Simulation summary

compound, symmetry, case, method, remark, result, experiment
m-HfO2, -, complex formed by magnesium replacing hafnium and magnesium replacing hafnium, HSE06 hybrid DFT, Mg_Hf–Mg_Hf(-4) may not be converged, total magnetisation (charge state -4) 0 μB, -
rhombohedral TbH2Br, R-3m, at 300 K, r2SCAN+rVV10, -, median MFP of heat-carrying phonons 34 nm; median group velocity v_g of the heat carriers 2.3 km/s; median phonon lifetime (heat-carrying modes) 14 ps, -
tetragonal Au2AsPO8, P-4, -, rSCAN, -, hole effective mass m_h* harmonically averaged over directions 2.725 m_e; mixing enthalpy with respect to I-4 AuAsO4 and I-4 AuPO4 7.476 meV per atom, -
triclinic C17H17ClN2O3, P-1, -, r2SCAN+rVV10, -, E_above_hull 246 meV per atom; cohesive energy 4.93 eV per atom; theoretical density 1.48 g cm⁻³, -
Tl2Pt2O7, Fd-3m, -, r2SCAN meta-GGA, -, rigidity modulus 93 GPa; Young's modulus 242 GPa, -
cubic ZrCa6Se8, Fm-3m, at 1 GPa, DFT (PBEsol), -, static ε_r 13.5, -
triclinic Cr2Mg2O7, P-1, -, r2SCAN+U, -, occupation n_3d per Cr atom 3.9; centroid of the occupied Cr 3d PDOS (E_VBM = 0) -4.75 eV; occupation n_2p per O atom 4.9; centroid of the occupied O 2p PDOS (E_VBM = 0) -3.97 eV, -
tetragonal GaAlSe5, I-4, -, r2SCAN+D3(BJ)-ATM, -, V/N 24.5 Å3/atom, -
hexagonal AlFe6Si, P-6m2, -, PET-OMat-S (machine-learned potential), -, elastic stiffness c44 43.20 GPa; Poisson's ratio ν_H in the Hill approximation 0.334; longitudinal acoustic velocity (polycrystalline average) 5.725 km/s; S-wave velocity of the polycrystalline material 2.855 km/s; Θ_D (elastic) 420.4 K, -
chalcopyrite AlCuSe2, I-42d, "+3% biaxial strain in the (100) plane, other dimensions held", HSE06 hybrid DFT, -, computed direct band gap 2.051 eV; hole effective mass m_h* harmonically averaged over directions 0.500 m_e; strain energy per atom 16.03 meV per atom; average in-plane stress (σ_xx + σ_yy)/2 (tensile > 0) 3.792 GPa, "unstrained AlCuSe2 (I-42d): band gap 2.74 eV (single crystal, 77 K, photoreflectance A exciton)"
amorphous InGaZnO4, -, "Re on In's site, mean over sites", HSE06 hybrid DFT, this method failed its lab check; a learned potential made the glass; only 1 of 6 sites gave a value, (0/-) defect level above the top of the valence band 2.91 eV; (0/-) defect level below the bottom of the conduction band -0.21 eV; (+/-) defect level above the top of the valence band 3.11 eV; (+/-) defect level below the bottom of the conduction band -0.41 eV, -
hexagonal Al, P-62m, -, LAK, "doubtful: the k-mesh, or the interpolation on it, may be too coarse", "near-Fermi-level density of states (DOS, window half-width ≈ 0.2 eV) 0.391 states/eV per atom", -